Computed values

formula	space group	case	theory	remark	computed energy gap [eV]	experiment
Co3NiSi8	Pm-3m	-	HISS	-	0.0	-
Ra4ScWReO12	#160	-	DFT-HSE06	-	3.3	-
SrMn(CO3)2	#4	-	r2SCAN+U	-	4.2	-
Li3PO4	#215	-	B1WC	-	7.0	Li3PO4 (Pnma): optical gap 8.16 eV (single crystal, 293 K, optical absorption edge at K = 100 cm-1)
CdSn2As2	#166	-	DFT-HSE06	-	0.0	-
TbHoCl6	#5	-	DFT-HSE06	4f levels left out	6.0	-
W2TaMo3	#10	on the lattice of Ti2TaMo3	DFT-HSE06	-	0.0	-
Cs6Po2Se	#71	-	DFT-HSE06	-	2.3	-
CdHgTe2	P3m1	1 + 1 superlattice	HSE12	-	0.8	-
LuTiO3Cl	C2/m	-	DFT-HSE06	-	4.8	-
Au2Al2Se3S	#6	-	HLE17	-	2.4	-
Cs2MnPo2	#72	-	DFT-HSE06	-	2.4	-
PbMgSnBr6	P42nm	-	r2SCAN+rVV10	-	2.9	-
Ca2PH	R-3m	-	DFT-HSE06	-	1.8	-
La6CrGe2Se14	P1	-	DFT-HSE06	-	1.5	-
Cu6Al2Si	#71	-	DFT-r2SCAN	-	0.0	-
Ru4C	#166	no spin	DFT-r2SCAN	-	0.0	-
Nd2Te3	#62	-	DFT-HSE06	4f levels left out	0.4	Nd2Te3 (Th3P4 type, I-43d): band gap 0.6 eV
InSbO2	#166	-	DFT (LDA)	-	0.0	-
Sc3InGa2N6	P3m1	-	DFT-HSE06	-	1.6	-
Sr2CaWO6	#87	-	DFT-HSE06	-	4.5	Sr2CaWO6 (double perovskite, P21/c): band gap 3.51 eV (powder, optical gap quoted from earlier work)
rosiaite-type MnSb2O6	-	-	r2SCAN+U	-	2.1	MnSb2O6 (P321): band gap 1.78 eV (nanostructure, photoacoustic spectroscopy)
HZn2PS5	#2	-	DFT-r2SCAN	-	2.6	-
Pb3I4Br2	#166	-	DFT-HSE06	-	2.9	-
Cu2AuSn4	#166	at 2.5 GPa	LAK	-	0.0	-
YNi4Cd	F-43m	+0.5% biaxial strain in the (001) plane	SCAN+rVV10	-	0.0	-
K4CdAsP	R3m	-	DFT-HSE06	-	1.4	-
Cs2KNp2O7	#2	-	r2SCAN+U	-	1.7	-
Rb2SrAg2H6	#166	-	DFT-HSE06	-	2.8	-
alpha-NdB3O6	-	-	DFT-HSE06	4f levels left out	7.4	-
In5Ga2BN8	#156	-	DFT (LDA)	-	0.0	-
Cs2NaFeCl6 double perovskite (110)	#225	14.5 Å film	DFT-HSE06	-	2.8	Cs2NaFeCl6 (Fm-3m): optical gap 2.1 eV (roughly, at room temperature, by optical absorption and photoluminescence, on a single crystal)